DFT results

DFT-HSE06 predicts that RhO2 (Pa-3) has a theoretical gap of one spin of 2.30 eV.
DFT-r2SCAN predicts that Ti2WAl (Fm-3m) has a mean Bader charge (Ti) of 1.14 e, a mean Bader charge (W) of -1.95 e and a mean Bader charge (Al) of -0.33 e.
DFT-r2SCAN predicts that Sr11Zn4In9 (Cmmm) has a states at the Fermi level per eV per atom of its element (Sr 4d) of 0.47, a states at the Fermi level per eV per atom of its element (Zn 3d) of 0.006, a states at the Fermi level per eV per atom of its element (In 5s) of 0.029 and a states at the Fermi level per eV per atom of its element (In 5p) of 0.49.
DFT-r2SCAN predicts that ScNiBC (P4/nmm) has a resistivity times mean free path along worst axis of 35.4 ×10⁻¹⁶ Ω m².
DFT (LDA) gives RuCo2Ag (P3m1) a theoretical band gap of 0.00 eV.
DFT-HSE06 gives Ni_Cu in TiCoCuAl (F-43m) (1 out of 8) a density of states within about 0.4 eV of the Fermi level of 0.527 states/eV per atom.
DFT-HSE06 predicts that Ti3Ni4Bi2Sb2 (I-42m) has a theoretical band gap of 0.68 eV.
DFT-r2SCAN predicts that Ca3Ta3WN8 (R-3m) has an interband ε2 (0.5 eV) of 19, an interband ε2 (0.75 eV) of 7.2, an interband ε2 (1 eV) of 2.6, an interband ε2 (1.25 eV) of 1.3, an interband ε2 (1.5 eV) of 1.5 and an interband ε2 (2 eV) of 1.7.
r2SCAN+SOC predicts that RbNa(BH4)2 (P3m1) has a valence spin splitting of 0.00 meV and a conduction spin splitting of 0.00 meV.
r2SCAN with HSE06 band edges gives Si_i in akimotoite (MgSiO3) (in the growth regime where the defect forms most readily) a formation energy with Fermi level at valence band top (charge +4) of -10.95 eV, a formation energy with Fermi level at valence band top (charge +1) of 3.77 eV, a formation energy with Fermi level at valence band top (charge 0) of 10.14 eV, a formation energy with Fermi level at valence band top (charge -1) of 17.49 eV and a formation energy with Fermi level at valence band top (charge -2) of 24.14 eV.
mTASK gives MgSnP2O8 (C2/m) (-1% biaxial strain in the (100) plane) a theoretical smallest direct gap of 5.154 eV.
DFT-r2SCAN gives Dy2Pd2Cd (P4/mbm) a plasma frequency of 3.95 eV, a rms Fermi velocity of 4.36 ×10⁵ m/s, a resistivity times mean free path of 15.5 ×10⁻¹⁶ Ω m², a lowest plasma frequency of 3.45 eV, a highest plasma frequency of 4.17 eV and a resistivity times mean free path along best axis of 15.1 ×10⁻¹⁶ Ω m².
r2SCAN with hybrid band edges predicts that amorphous Sr0.6Ti0.4O1.4 on 4H-SiC (remark: a learned potential made the glass) has a hole barrier of 2.573 eV.
r2SCAN with HSE06 band edges predicts that YGa6 on GaN(000-1) (remark: this method failed its lab check) has an electron barrier of 0.28 eV and a hole barrier of 2.88 eV.
DFT-r2SCAN gives Cu3Au-type Ni3In a formation energy of -0.04 eV/atom. Experiment gives Ni3In (P63/mmc) a formation enthalpy of -47.1 kJ/mol (at 298 K).
r2SCAN+rVV10 gives Zr2I3Br3 (P-62m) an electrons per atom (filled shells, Zr 4d) of 2.8, an electrons per atom (filled shells, I 5p) of 5.2, a band centre from the valence band top (filled shells, I 5p) of -3.75 eV, an electrons per atom (filled shells, Br 4p) of 5.3 and a band centre from the valence band top (filled shells, Br 4p) of -4.80 eV.
DFT-r2SCAN predicts that BaPr2MnS5 (I4/mcm) has an electron density of states mass of 0.56 m_e, an effective density of conduction states at 300 K of 1.1e+19 per cm³, a distance to the next conduction band of its spin of 0.39 eV, a hole mass of 2.6 m_e, a hole density of states mass of 6.3 m_e and an effective density of valence states at 300 K of 3.9e+20 per cm³.
r2SCAN+rVV10 predicts that MgZnSnSb2Te (P3m1) has a formation energy of -0.34 eV/atom.
r2SCAN+rVV10 gives P-3m1 La2O2S(01-11) on P-3m1 La2O2Se(01-11) a work of separation of 1.52 J/m², a shortest distance across of 2.42 Å and an interface dipole of -0.21 eV.
r2SCAN with HSE06 band edges predicts that Vac_Ge in GeS2 (I-42d) (remark: further charges may be stable) has a zero phonon line (hole capture at charge -2) of 2.23 eV, a relaxation energy (hole capture at charge -2) of 0.52 eV, a mean phonon energy (hole capture at charge -2) of 23 meV, a lower bound on the Huang Rhys factor (hole capture at charge -2) of 22.6, a classical barrier to nonradiative capture (hole capture at charge -2) of 1.43 eV and an emission peak if radiative (hole capture at charge -2) of 1.72 eV.
r2SCAN+rVV10 gives Tl5Ca3Cl12 (P-62m) a volume of 28.2 Å³/atom.
r2SCAN+U gives Ca2Mn3O8 (C2/m) an energy above hull of 0.0 meV/atom and a density of 4.13 g/cm³.
r2SCAN+rVV10 predicts that La5GeS5 (C2/m) has a states at the Fermi level of 0.25 per eV per atom.
DFT-r2SCAN predicts that Sr2Rh3Sn (R-3m) has a states at the Fermi level of 0.55 per eV per atom.
DFT-PBEsol gives Ta6Mn4CoPd (I4/mmm) a lowest optical phonon at the zone centre (negative if imaginary) of 64.39 cm⁻¹.
DFT-r2SCAN gives Zr2AlSi (P21/m) (remark: metallic, and in good metals electrons carry most of the heat) a bulk over shear modulus of 1.60, a longitudinal sound speed of 6.69 km/s, a transverse sound speed of 3.91 km/s, a mean sound speed of 4.33 km/s, a Debye temperature of 485 K and a minimum lattice thermal conductivity of 1.1 W/(m K).
DFT-r2SCAN predicts that KV2Br5Cl (Cm) has a volume of 30.5 Å³/atom.
r2SCAN+rVV10 gives CuB2C8N8 (C2/m) an electrons per atom (filled shells, N 2p) of 3.6 and a band centre from the valence band top (filled shells, N 2p) of -3.21 eV.
DFT-r2SCAN predicts that ZnAlB (P-3m1) has a quadrupole coupling size (Al) of 2.82 MHz, a highest NQR line (Al) of 0.845 MHz, a field gradient Vzz (B) of 1.26 ×10²¹ V/m², a field gradient's asymmetry (B) of 0.00, a quadrupole coupling size (B) of 1.23 MHz and a highest NQR line (B) of 0.617 MHz.
r2SCAN+rVV10 gives CsRbAuAs (Ama2) a hole mass (along c) of 1.3 m_e, a hole mass (along a) of 2.7 m_e and a hole mass (along b) of 2.8 m_e.
r2SCAN+U gives PbCuOsO5 (C2/c) a plasma frequency of 0.49 eV, a rms Fermi velocity of 1.63 ×10⁵ m/s, a resistivity times mean free path of 358 ×10⁻¹⁶ Ω m², a lowest plasma frequency of 0.28 eV, a highest plasma frequency of 0.59 eV and a resistivity times mean free path along best axis of 251 ×10⁻¹⁶ Ω m².
DFT-PBEsol gives ScAlSi (P-62m) a volume of 16.8 Å³/atom.